Calculated properties

triclinic PtS2Cl6 [P-1, no. 2] by r2SCAN+D3(BJ) -> volume 25 Å³ per atom
monoclinic SnSrO3 [C2/m, no. 12] by r2SCAN meta-GGA -> lowest optical phonon at the zone centre (negative if imaginary) 95.29 cm⁻¹, mean lattice thermal conductivity at 300 K 6.100 W/(m K), mean lattice thermal conductivity at 300 K with a single isotope of each element 6.122 W/(m K); vs observed: SnSrO3 (Pnma): thermal conductivity 4.5 W/(m K) (polycrystal, 295 K)
rhombohedral Ta4Na2O11 [R-3c, no. 167] by r2SCAN meta-GGA -> electron effective mass 1.90 electron masses
Cu2MgSiS4(010) (Pmn21) with a VB(010) (Cmcm) overlayer by r2SCAN+rVV10 -> shortest distance across 2.06 Å, interface dipole -0.82 eV
wurtzite GaAs [P63mc, no. 186] by r2SCAN meta-GGA -> volume 23 Å³ per atom; vs observed: GaAs (F-43m): volume 22.59 Å³/atom (diffraction)
orthorhombic PbZn2B2O6 [Pccn, no. 56] by r2SCAN meta-GGA -> elastic constant (C11) 159 GPa, elastic constant (C12) 38.1 GPa, elastic constant (C13) 26.5 GPa, elastic constant (C22) 57.9 GPa, elastic constant (C23) 28.3 GPa, elastic constant (C33) 95.5 GPa
tetragonal Cu2TiZr2Hf [P4mm, no. 99] by r2SCAN meta-GGA -> reflectance (450 nm) 61 %, reflectance (550 nm) 59 %, reflectance (633 nm) 56 %, reflectance (650 nm) 58 %
monoclinic Mo2Zn3O9 [P21/m, no. 11], phosphorus substituting for oxygen (PO) (site 5 of 7), 1 of 36 replaced by HSE06 hybrid DFT -> substitution energy 5.2 eV
monoclinic Pd2NbSe3 [P21/m, no. 11] by r2SCAN+rVV10 -> unscreened plasma energy of free electrons 2.23 eV, least unscreened plasma energy over polarisations 1.09 eV, lowest plasmon 18.83 eV, sunlight absorbed by an opaque piece 59 %, daylight through a 10 nm film 33 %, width of hyperbolic range 0.05 eV
monoclinic K2MgN4H8 [P21/c, no. 14] by r2SCAN shifted to the HSE06 gap -> refractive index at long wavelengths 1.59, electronic permittivity 2.52, refractive index at 589 nm 1.61, birefringence at long wavelengths 0.040, birefringence at 589 nm 0.051, Abbe number 35
AgMnS2 [C2/m] by r2SCAN meta-GGA -> volume 20 Å³ per atom
orthorhombic ordered CdTe0.75S0.25 [Pmn21, no. 31], cadmium monovacancy (VCd), 4b site (0.23, 0.68, 0.0), under growth conditions most favorable to the defect by r2SCAN+rVV10 with HSE06 band edges (remark: further charges may be stable) -> formation energy with Fermi level at valence band top (charge +2) 1.37 eV, formation energy with Fermi level at valence band top (charge 0) 1.99 eV, formation energy with Fermi level at valence band top (charge -1) 2.25 eV, formation energy with Fermi level at valence band top (charge -2) 3.06 eV
cubic GdTlCs2F6 [Fm-3m, no. 225] by r2SCAN meta-GGA -> sizes of spin moments (with spin-orbit coupling, Gd) 6.80 μB, net spin moment (with spin-orbit coupling) 6.97 μB per formula unit
tetragonal Pd2Co5Mn [I4/mmm, no. 139] by r2SCAN meta-GGA -> formation energy 0.0 eV per atom
cubic InPtTiLi [F-43m, no. 216], temperature: 600, bands: hse06, carriers: holes, doping: 19 by r2SCAN's bands fitted to HSE06's (with spin-orbit coupling) -> band gap of the bands used, in HSE06 with spin-orbit coupling 1.38 eV
orthorhombic Al2Au3Ca [Pnma, no. 62] by r2SCAN meta-GGA -> quadrupole coupling size (Al) 4.68 MHz, highest NQR line (Al) 1.28 MHz
Hf2Ga [I4/mcm], (001) surface by r2SCAN meta-GGA -> work function 4.6 eV
Ta2WNbC2 [Pm] by PET-OMat-S (machine-learned potential) -> shear modulus (Hill average) 112.8 GPa, Young's modulus (Hill average) 293.8 GPa, Poisson's ratio (Hill average) 0.302, longitudinal speed of sound in a polycrystal 5.448 km/s, transverse speed of sound in a polycrystal 2.901 km/s, elastic Debye temperature 403.5 K
triclinic SbBr11 [P-1, no. 2] by r2SCAN+rVV10 -> electrons per atom (filled shells, Sb 5s) 1.4, band centre from the valence band top (filled shells, Sb 5s) -10.01 eV, electrons per atom (filled shells, Sb 5p) 2.4, electrons per atom (filled shells, Br 4p) 5.1, band centre from the valence band top (filled shells, Br 4p) -1.86 eV
orthorhombic MoWSSe3 [Pmc21, no. 26], freestanding sheet, thickness of 2 layers by r2SCAN+D3(BJ) (remark: doubtful) -> surface electron affinity 4.3 eV
monoclinic TcBa2H7 [Cm, no. 8] by r2SCAN meta-GGA -> lowest optical phonon at the zone centre (negative if imaginary) 46.90 cm⁻¹, mean electronic relative permittivity 4.103, long-wavelength refractive index (mean over directions) 2.026
monoclinic SnCdCa2Cl8 [P2/m, no. 10] by r2SCAN+rVV10 -> electron effective mass 1.40 electron masses
CrVO4-type InPO4, fluorine substituting for oxygen (FO), 8f lattice site located at 0, 0.25, 0.06 by r2SCAN with HSE06 band edges (remark: further charges may be stable) -> transition level above valence band (+1/0) 3.64 eV, transition level below conduction band (+1/0) 0.82 eV
MgS(100) (Fm-3m) with a TmTl(100) (Pm-3m) overlayer by r2SCAN+rVV10 (remark: this method failed a lab check: work of separation) -> work of separation 1.59 J/m²
orthorhombic SnAuSc4O [Cmcm, no. 63] by r2SCAN meta-GGA -> nearest neighbours (Sc–O) 2.15 Å, nearest neighbours (Sc–Au) 2.74 Å, nearest neighbours (Sc–Sn) 2.91 Å
CaPd5Bi2 [I4/mmm] by r2SCAN meta-GGA -> electrons per atom (filled shells, Pd 4d) 9.5, band centre from the Fermi level (filled shells, Pd 4d) -2.63 eV, electrons per atom (filled shells, Bi 6s) 1.8, band centre from the Fermi level (filled shells, Bi 6s) -10.94 eV, electrons per atom (filled shells, Bi 6p) 3.1, band centre from the Fermi level (filled shells, Bi 6p) -3.74 eV
monoclinic TaScCa2N4 [P2/m, no. 10] by r2SCAN meta-GGA -> shear modulus 139 GPa, Young's modulus 333 GPa, Poisson ratio 0.20, density 6.04 g/cm³, hydrostatic bulk modulus 183 GPa, universal anisotropy index 0.05
orthorhombic As3P [Pmm2, no. 25] by r2SCAN meta-GGA -> states at the Fermi level per eV per atom of its element (As 4s) 0.012, states at the Fermi level per eV per atom of its element (As 4p) 0.050, states at the Fermi level per eV per atom of its element (P 3p) 0.045
orthorhombic AlFeH3 [Cmcm, no. 63] by r2SCAN+rVV10 -> energy above hull 86 meV/atom, cohesive energy 3.17 eV/atom, density 3.95 g/cm³
rhombohedral AuY8P3S4(01-12) surface [R-3m, no. 166] by r2SCAN meta-GGA -> surface energy 0.8 J/m²
Cd2TeS [R3m] by r2SCAN+rVV10 -> bulk over shear modulus 3.46, longitudinal sound speed 3.58 km/s, transverse sound speed 1.64 km/s, mean sound speed 1.84 km/s, Debye temperature 178 K, minimum lattice thermal conductivity 0.40 W/(m K)
AgAlSTe [I212121], on the lattice of AgGaSTe by HSE06 hybrid DFT -> computed band gap 1.9 eV